DFT results

We ran HSE06+D3 on trigonal WMo2Se2S12 in #149 and found that its calculated E_gap is 2.30 eV. When cubic Sr2Ta2O7 (strontium pyrotantalate) in #227 is calculated with r2SCAN meta-GGA, the calculated E_gap is 2.07 eV. When Sr2Ta2O7 (Cmcm) is measured, the band gap is 4.5 eV. When orthorhombic germanium(II) selenide (-0.75% uniaxial strain along [010]) is calculated with HSE06 hybrid DFT, the calculated E_gap is 1.34 eV. When unstrained GeSe (orthorhombic, Pnma) is measured, the band gap is 1.16 eV. When Ba13Nb14O42 in P-1 is calculated with HSE06 hybrid DFT, the calculated E_gap is 0.00 eV. We ran HSE06 hybrid DFT on triclinic C13H10Cl2N2PtS in #2 and found that its calculated E_gap is 2.28 eV. When hexagonal Cr2Ga2S5 in #194 is calculated with rev-vdW-DF2, the calculated E_gap is 0.00 eV. When orthorhombic SrCaHgP2 in #36 is calculated with r2SCAN meta-GGA, the calculated E_gap is 0.84 eV. We ran DFT (PBEsol) on rhombohedral MgAgBr3 in #148 (on the lattice of MgAgCl3) and found that its calculated E_gap is 2.83 eV. When trigonal InAl3N4 in #156 (+2.4% biaxial strain in the (0001) plane) is calculated with HSEsol, the calculated E_gap is 2.66 eV. When zinc-blende boron monophosphide in #216 (+1.5% shear strain between [001] and [110]) is calculated with HSE06 hybrid DFT, the calculated E_gap is 1.94 eV. When unstrained BP (F-43m) is measured, the band gap is 2.0 eV (300 K). We ran HISS+SOC on tetragonal Pt2PdGa in #123 and found that its calculated E_gap is 0.00 eV. We ran DFT-LDA on rhombohedral Cd4STe3 in #160 and found that its calculated E_gap is 0.21 eV. We ran RS-DDH on trigonal Cs3NaMoWO8 in #156 (-1% biaxial strain in the (0001) plane) and found that its calculated E_gap is 7.87 eV. We ran HSE06 hybrid DFT on trigonal BaCu2SnS4 (barium copper tin sulfide) in #152 and found that its calculated E_gap is 1.60 eV. In experiments on it, the band gap is 1.96 eV (powder). We ran r2SCAN meta-GGA on orthorhombic Cs4LiNp3O12 in #71 and found that its calculated E_gap is 0.43 eV. We ran r²SCAN+rVV10 on BaOs2F12 in P-1 and found that its calculated E_gap is 2.13 eV. We ran DFT-LDA on rhombohedral Hf2Ti2NbN5 in #166 and found that its calculated E_gap is 0.00 eV. When Au2SnTe2 in R-3m is calculated with HSE06 hybrid DFT, the calculated E_gap is 0.00 eV. We ran DFT (PBEsol) on Y4Ni6TlInGe8 in I-42m and found that its calculated E_gap is 0.00 eV. We ran HSE06 hybrid DFT on rhombohedral ZnSn(BO3)2 in #148 and found that its calculated E_gap is 5.14 eV. When monoclinic CuS2Br in #14 is calculated with r²SCAN+rVV10, the calculated E_gap is 1.10 eV. When tetragonal MgCdZn2Se4 in #121 is calculated with GW (G0W0@r²SCAN), the calculated E_gap is 2.82 eV. When orthorhombic Cd2PtSn in #36 (on the lattice of Mg2PtSn) is calculated with r2SCAN meta-GGA, the calculated E_gap is 0.00 eV. When tetragonal RhVS4 in #91 is calculated with r²SCAN+rVV10, the calculated E_gap is 0.00 eV. We ran HSE06 hybrid DFT on hexagonal MgZnSSe in #186 (at 4 GPa) and found that its calculated E_gap is 3.37 eV. We ran HSE06 hybrid DFT on cubic TaFeRuAl in #216 and found that its calculated E_gap is 1.18 eV. When Bi6Zn2Ru8O27 in C2 is calculated with HSE06 hybrid DFT, the calculated E_gap is 1.01 eV. When rock-salt europium sulphide is calculated with HSE06 hybrid DFT, the calculated E_gap is 0.32 eV. Experimentally, EuS (Fm-3m) has a band gap of 1.65 eV (bulk). We ran HSE06 hybrid DFT on cubic Rb2KInF6 and found that its calculated E_gap is 7.52 eV. When trigonal WCdInF6 in #149 is calculated with DFT (PBEsol) (remark: doubtful: a missing or small moment may come from starting with too little spin, or none), the calculated E_gap is 0.00 eV. When CsVMoO6 in P3 is calculated with HSE06 hybrid DFT, the calculated E_gap is 4.26 eV. We ran DFT (PBEsol) on monoclinic Ag2NaInI4 in #10 (on the lattice of K2NaInI4) and found that its calculated E_gap is 1.64 eV.